First-principles data

With DFT (r2SCAN), we obtain for ZnIrRh<sub>6</sub> (C2/m, no. 12) a computed bandgap of 0.00 eV.

Calculations on orthorhombic lanthanum chromite with hybrid DFT (HSE06) yield a computed bandgap of 4.40 eV. Experimentally, it has an optical gap of 3.4 eV (orthorhombic, optical measurement).

Calculations on ReNb<sub>8</sub> (I4/mmm, no. 139) with DFT (LDA) yield a computed bandgap of 0.00 eV.

With hybrid DFT (HSE06), we obtain for ordered CuIn<sub>0.5</sub>Ga<sub>0.5</sub> (P4/mmm, no. 123) a computed bandgap of 0.00 eV.

With DFT (PBEsol), we obtain for cubic MnCaO<sub>3</sub> (remark: not the ground state) a computed bandgap of 0.00 eV. In the lab, MnCaO3 (Pnma) shows a band gap of 1.55 eV (onset of optical conductivity).

With hybrid DFT (HSE06), we obtain for Ag<sub>2</sub>Te<sub>2</sub>S (C2/m, no. 12) a computed bandgap of 0.00 eV.

Calculations on In<sub>2</sub>Te<sub>3</sub> (Fdd2, no. 43) with hybrid DFT (HSE06) yield a computed bandgap of 0.00 eV. Measurements on In2Te3 (F-43m) find a band gap of 1.0 eV (298 K).

With PBEsol+DMFT, we obtain for FeAsF6 (R-3) (remark: not the ground state) a computed bandgap of 4.87 eV.

With an optimally tuned hybrid with spin-orbit coupling, we obtain for CuK<sub>3</sub>S<sub>2</sub> (R-3c, no. 167) a computed bandgap of 4.47 eV.

Calculations on NbAg<sub>3</sub>O<sub>4</sub> (Pmn2<sub>1</sub>, no. 31) with DFT (r2SCAN) yield a computed bandgap of 1.47 eV.

Calculations on 15R-SiC (under uniaxial strain of +0.8% in the [1-100] direction) with mBJ yield a computed bandgap of 2.85 eV. As measured, unstrained SiC (15R, R3m) has a band gap of 3.0 eV (indirect).

With hybrid DFT (HSE06), we obtain for LiBC4N4 (P-43m) a computed bandgap of 8.03 eV.

With GW (G0W0 from r2SCAN), we obtain for Sr<sub>6</sub>BiAlB<sub>6</sub>O<sub>18</sub> (R-3, no. 148) a computed bandgap of 6.75 eV.

Calculations on Y<sub>3</sub>EuS<sub>6</sub> (P2<sub>1</sub>/m, no. 11) with DFT (r2SCAN) yield a computed bandgap of 0.00 eV.

Calculations on InTlTi<sub>6</sub>N<sub>2</sub> (P4/mmm, no. 123) (superlattice, 1/1 stacking) with HSE12 yield a computed bandgap of 0.00 eV.

With hybrid DFT (HSE06), we obtain for PuHBr2 (R3m) a computed bandgap of 3.18 eV.